At the r2SCAN level, orthorhombic Hf₃GeB in Cmcm, No. 63 shows a resistivity times mean free path along worst axis of 28.9 ×10⁻¹⁶ Ω m².
According to r2SCAN, NbRh5Ge in P4/mmm has a nearest neighbours (Rh–Ge) of 2.47 Å, a nearest neighbours (Nb–Rh) of 2.71 Å and a nearest neighbours (Rh–Rh) of 2.71 Å.
According to HSE06, orthorhombic LiPd₂O₄ (lithium palladium oxide) in Imma, No. 74 has a calculated band gap of 2.06 eV.
According to LDA, monoclinic C₅H₈O₃ in C2/c, No. 15 has a calculated smallest direct gap of 6.028 eV.
At the r2SCAN+rVV10 level, rhombohedral La₈SbP₃Te₄ in R3̄m, No. 166 shows an electrons per atom (filled shells, La 5d) of 2.1, an electrons per atom (filled shells, La 4f) of 0.2, a band centre from the Fermi level (filled shells, La 4f) of -2.22 eV, an electrons per atom (filled shells, Sb 5s) of 1.4, a band centre from the Fermi level (filled shells, Sb 5s) of -9.24 eV and an electrons per atom (filled shells, Sb 5p) of 3.6.
According to r2SCAN+U, monoclinic Sr₃CoRuO₆ (strontium cobalt ruthenium oxide) in C2/c, No. 15 (at a temperature of 600 K) has a lattice thermal conductivity (a) of 2.0 W/(m K), a lattice thermal conductivity (b) of 1.6 W/(m K) and a lattice thermal conductivity (c) of 1.6 W/(m K).
According to r2SCAN+SOC, Ba3Fe2RhO9 in P-3m1 has a magnetic anisotropy constant of 0.038 MJ/m³ and a magnetic anisotropy energy of 0.016 meV per magnetic atom.
At the r2SCAN level, monoclinic GaIrO₄ (gallium iridium oxide) in P2₁/c, No. 14 shows an electrons per atom (filled shells, Ga 4s) of 0.5, a band centre from the Fermi level (filled shells, Ga 4s) of -6.47 eV, an electrons per atom (filled shells, Ga 4p) of 0.7, a band centre from the Fermi level (filled shells, Ga 4p) of -4.87 eV, an electrons per atom (filled shells, Ir 5d) of 6.4 and a band centre from the Fermi level (filled shells, Ir 5d) of -4.03 eV.
According to r2SCAN with HSE06 band edges, a promethium dopant on a copper site (PmCu) in orthorhombic MgCuP (magnesium copper phosphide) in Pnma, No. 62 (under the most favorable growth conditions for the defect) (remark: further charges may be stable) has a formation energy with Fermi level in mid gap of 5.04 eV.
At the r2SCAN level, Ag6ZnGa5 in C2/m shows a unscreened plasma energy of free electrons of 7.93 eV, a least unscreened plasma energy over polarisations of 7.13 eV, a lowest plasmon of 10.02 eV, a plasmonic quality −ε1/ε2 at 633 nm of 1.4, a sunlight absorbed by an opaque piece of 17 % and a daylight through a 10 nm film of 21 %.
At the r2SCAN level, SrAg3O4 in Pm-3n shows a permittivity at 633 nm (ε1) of 4.3 and a permittivity at 633 nm (ε2) of 2.7.
According to an estimate of Ce³⁺'s light (PBEsol ΔSCF and a learned potential's force constants, scaled to measurement), KYSiS4 in P21 has an estimated energy of Ce³⁺'s 5d-4f emission of 2.61 eV.
According to r2SCAN, ScIr2Zn in P4/mmm has an electrons per atom (filled shells, Sc 3d) of 2.0, a band centre from the Fermi level (filled shells, Sc 3d) of -2.74 eV, an electrons per atom (filled shells, Ir 5d) of 8.2, a band centre from the Fermi level (filled shells, Ir 5d) of -2.36 eV, an electrons per atom (filled shells, Zn 3d) of 9.9 and a band centre from the Fermi level (filled shells, Zn 3d) of -6.96 eV.
At the r2SCAN+rVV10 level, tetragonal BaCaCl₄F₁₆ in I4̄, No. 82 shows a density of 3.35 g/cm³ and a cohesive energy of 2.77 eV/atom.
At the HSE06@PBE level, cubic Na3SbSe4 in I-43m (at 6 GPa) shows a calculated smallest direct gap of 1.545 eV.
According to r2SCAN, tetragonal intermetallic La₂Pd₂Sn in P4/mbm, No. 127 (remark: metallic, and in good metals electrons carry most of the heat) has a bulk over shear modulus of 2.72, a longitudinal sound speed of 3.81 km/s, a transverse sound speed of 1.89 km/s, a mean sound speed of 2.12 km/s, a Debye temperature of 217 K and a minimum lattice thermal conductivity of 0.50 W/(m K).
According to BLYP, trigonal Pb₂CdSeTe₂ in P3m1, No. 156 has a calculated smallest direct gap of 0.827 eV.
At the r2SCAN level, SrBiO2Br in Cmcm shows an electron Frohlich coupling of 3.18, an electron polaron binding of 113 meV, a hole Frohlich coupling of 7.24 and a mean longitudinal polar phonon of 35 meV.
At the r2SCAN+U level, monoclinic Cs₂Cu₃VF₁₂ (cesium copper vanadium fluoride) in Cm, No. 8 shows an energy above hull of 0.0 meV/atom and a density of 4.30 g/cm³.
According to r2SCAN+rVV10, hexagonal Ca₆IrTe₂ (calcium iridium telluride) in P6̄2m, No. 189 has an elastic constant (C11) of 66.7 GPa, an elastic constant (C12) of 27.2 GPa, an elastic constant (C13) of 24.5 GPa, an elastic constant (C33) of 64.0 GPa and an elastic constant (C44) of 31.4 GPa.
According to r2SCAN, orthorhombic intermetallic Y₃RuSn₂ in Pnma, No. 62 has a calculated band gap of 0.00 eV.
At the r2SCAN level, triclinic SrMoN₃ (strontium molybdenum nitride) in P1, No. 1 (at a temperature of 300 K) shows a frequency below which heat is carried in 100 nm grains (50%) of 80 cm-1 and a frequency below which heat is carried in 100 nm grains (90%) of 188 cm-1.
According to r2SCAN, rhombohedral Cs₂KInCl₆ (cesium potassium indium chloride) in R3̄, No. 148 has a static permittivity of 7.4.
At the r2SCAN shifted to the HSE06 gap level, rhombohedral Na₃TlF₆ (sodium thallium fluoride) in R3̄, No. 148 shows a refractive index at 589 nm (across c) of 1.43 and a refractive index at 589 nm (along c) of 1.47.
According to r2SCAN, orthorhombic LaSiAs₃ in Pbca, No. 61 has a states at the Fermi level of 0.25 per eV per atom.
According to r2SCAN, Fe2HfSb in Fm-3m has an electrons per atom (filled shells, Fe 3d) of 7.0, a band centre from the Fermi level (filled shells, Fe 3d) of -1.87 eV, an electrons per atom (filled shells, Hf 5d) of 3.4, a band centre from the Fermi level (filled shells, Hf 5d) of -2.87 eV, an electrons per atom (filled shells, Sb 5s) of 1.4 and a band centre from the Fermi level (filled shells, Sb 5s) of -11.34 eV.
According to r2SCAN, orthorhombic intermetallic Y₂Ir₅Zn₅ in Pmmm, No. 47 has a states at the Fermi level of 0.54 per eV per atom.
According to LDA, rhombohedral CsKPtH₂ (cesium potassium platinum hydride) in R3m, No. 160 has a calculated smallest direct gap of 2.505 eV.
According to r2SCAN+U, rhombohedral CoSc₂SnO₆ (cobalt scandium tin oxide) in R3, No. 146 has a sizes of spin moments (with spin-orbit coupling, Co) of 2.60 μB.
At the r2SCAN level, orthorhombic HoSc₃Se (holmium scandium selenide) in Pbcm, No. 57 (remark: 4f moments left out; the magnetic order is undecided) shows a largest atomic moment of 0.46 μB, a magnetisation of 0.13 T, a size of the spin polarisation at Fermi level of 5 % and a lead of parallel spins over the best other order of 0.0 meV per magnetic atom.
At the LDA level, the tetragonal intermetallic Pd₃Zn(110) surface in P4/mmm, No. 123 shows a surface energy of 1.97 J/m2.
At the r2SCAN level, a (123)-oriented surface of orthorhombic Fe₅Co₆Ge (iron cobalt germanide) in Immm, No. 71 shows a work function of 4.84 eV.